Computed values

With r2SCAN meta-GGA, we obtain for AuNaS$_2$ in #127 a V/N of 21.6 Å3/atom.
Calculations on F$_3$Pb in #1 with r²SCAN+rVV10 yield a V/N of 13.7 Å3/atom.
With r²SCAN+D3(BJ), we obtain for CHfTi in #160 a V/N of 14.5 Å3/atom.
Calculations on FeB-type titanium monosilicide with PET-OMAD-S (machine-learned potential) yield a V/N of 14.5 Å3/atom.
Calculations on Ta4NbC5 in R-3m with r2SCAN meta-GGA yield a V/N of 11.1 Å3/atom.
With HSE06 hybrid DFT, we obtain for trigonal lithium hexafluorozirconate a V/N of 11.2 Å3/atom. Experimentally, it has a volume of 11.12 Å³/atom (diffraction).
Calculations on BGaP$_2$ in #156 (under 3 GPa) with r²SCAN+rVV10 yield a V/N of 15.3 Å3/atom.
With r²SCAN+rVV10, we obtain for As$_2$K$_2$Pt in #63 a V/N of 27.3 Å3/atom.
With DFT (PBE), we obtain for CsCr3Se3 in P63/m a V/N of 24.1 Å3/atom.
With r²SCAN+D4, we obtain for ZrCl$_4$ (zirconium tetrachloride) in #13 a V/N of 28.3 Å3/atom. Measurements on it find a volume of 27.82 Å³/atom (diffraction).
With SevenNet-l3i5 (machine-learned potential), we obtain for AlN$_2$Sc in #166 a V/N of 10.0 Å3/atom.
Calculations on P$_2$Ra$_2$Se$_6$ in #14 with r²SCAN+rVV10 yield a V/N of 29.6 Å3/atom.
Calculations on perovskite F$_3$PdRb with r2SCAN meta-GGA yield a V/N of 15.9 Å3/atom.
With r2SCAN meta-GGA, we obtain for GaRbSe$_2$ in #140 a V/N of 28.5 Å3/atom.
Calculations on CoRh in Pmma with DFT (PBEsol) yield a V/N of 12.1 Å3/atom.
With r²SCAN+rVV10, we obtain for RbPb2Br5 in I4/mcm a V/N of 31.7 Å3/atom. Experiment gives it a volume of 32.05 Å³/atom (diffraction).
Calculations on Gd$_2$I$_2$P in #164 with r²SCAN+rVV10 yield a V/N of 31.2 Å3/atom.
Calculations on Ba$_2$Ir$_2$Li$_2$O$_9$ in #5 with r2SCAN meta-GGA yield a V/N of 12.8 Å3/atom.
Calculations on anti-Th3P4-type Sb$_3$Y$_4$ with r2SCAN meta-GGA yield a V/N of 28.1 Å3/atom. In experiments on Sb3Y4 (I-43d), the volume is 26.47 Å³/atom (diffraction).
Calculations on MgZnO2 in R3m with PET-OMat-S (machine-learned potential) yield a V/N of 12.3 Å3/atom.
Calculations on β-lithium aluminide (-2% biaxial strain parallel to (001)) with PET-OMat-S (machine-learned potential) yield a V/N of 15.7 Å3/atom.
With r²SCAN+rVV10, we obtain for CsF$_4$KSn in #62 a V/N of 20.6 Å3/atom.
Calculations on rock-salt ZrC in Fm-3m with DFT-LDA yield a V/N of 12.4 Å3/atom. Measurements on it find a volume of 12.98 Å³/atom (298 K, diffraction).
With r²SCAN+U, we obtain for F$_7$In$_4$Sc in #216 a V/N of 23.4 Å3/atom.
Calculations on AlCTi$_2$ MAX phase (-0.75% biaxial strain parallel to (0001)) with DFT (PBE) yield a V/N of 13.8 Å3/atom.
Calculations on GaAlN2 in R3m (-1.6% biaxial strain in the (0001) plane) with DFT (PBEsol) yield a V/N of 10.7 Å3/atom.
Calculations on Cd$_2$Cs$_3$LiSn$_2$ in #12 with r2SCAN meta-GGA yield a V/N of 42.2 Å3/atom.
With DFT (PBEsol), we obtain for φ-AgIn2 in I4/mcm (at 2 GPa) a V/N of 21.2 Å3/atom. In the lab, AgIn2 (I4/mcm) at ambient pressure shows a volume of 22.17 Å³/atom (diffraction).
Calculations on Mg$_2$N$_3$Ta in #9 with DFT (PBE) yield a V/N of 10.6 Å3/atom.
With rev-vdW-DF2, we obtain for F$_2$OZn$_2$ in #160 a V/N of 12.9 Å3/atom.
With PET-OMAD-S (machine-learned potential), we obtain for ZnCd3S4 in P-43m a V/N of 23.2 Å3/atom.
With DFT (PBEsol), we obtain for MgZn2-type Tc$_2$Th a V/N of 18.8 Å3/atom.